Task: give the experimental result for GaAgSe2 (I-42d, Z = 4, diffraction).
Answer: conventional cell volume 388.2 Å³, or 24.26 Å³ per atom

Q: What conventional cell volume has been measured for MgPSe3 (R-3, hexagonal axes, Z = 6, diffraction)?
A: 717.2 Å³, or 23.91 Å³ per atom.

Q: What conventional cell volume has been measured for Ge2Sb2Te5 (hexagonal, P-3m1, 9 atoms per cell)?
A: 264.4 Å³, or 29.37 Å³ per atom.

Q: What conventional cell volume has been measured for ErMn6Ge6 (P6/mmm, 13 atoms per cell)?
A: 192.2 Å³, or 14.79 Å³ per atom.

Q: What conventional cell volume has been measured for NaGa4Au2 (Pnma, 28 atoms per cell, 293 K, diffraction)?
A: 533.5 Å³, or 19.05 Å³ per atom.

Q: What conventional cell volume has been measured for HCBr (P21/c, Z = 20, 150 K, diffraction)?
A: 990.2 Å³, or 16.50 Å³ per atom.

Q: What conventional cell volume has been measured for SrTm2O4 (Pnma, 28 atoms per cell, diffraction)?
A: 399.4 Å³, or 14.26 Å³ per atom.

Q: What conventional cell volume has been measured for Nd3IrO7 (Cmcm, Z = 4, diffraction)?
A: 608.1 Å³, or 13.82 Å³ per atom.

Q: What conventional cell volume has been measured for TbCo2Ge2 (I4/mmm, 10 atoms per cell, diffraction)?
A: 159.9 Å³, or 15.99 Å³ per atom.

Task: give the experimental result for SrCoO3 (cubic perovskite, Pm-3m, Z = 1).
Answer: conventional cell volume 56.45 Å³, or 11.29 Å³ per atom

Q: What conventional cell volume has been measured for Sr3NiRhO6 (R-3c, hexagonal axes, 66 atoms per cell, powder X-ray diffraction)?
A: 882 Å³, or 13.36 Å³ per atom.

Task: give the experimental result for Tb2O2S (P-3m1, Z = 1, powder, XRD pattern fitting).
Answer: conventional cell volume 83.53 Å³, or 16.71 Å³ per atom